DFT results

Y6SbP3S2 in C2/m by r2SCAN meta-GGA => calculated band gap 0.00 eV
titanium trisulphide in P21/m by optB88-vdW => calculated band gap 0.31 eV; vs experiment: band gap 1.0 eV
manganese thiophosphate in C2/m, lattice parameters and atomic positions from r2SCAN+rVV10 by r2SCANh => calculated band gap 2.79 eV; vs experiment: band gap 3.0 eV
copper zinc tin selenide in I-42m by revPBE+D3 => calculated band gap 0.00 eV; vs experiment: Cu2ZnSnSe4 (tetragonal (kesterite or stannite), I-4): band gap 0.93 eV (300 K, spectroscopic ellipsometry)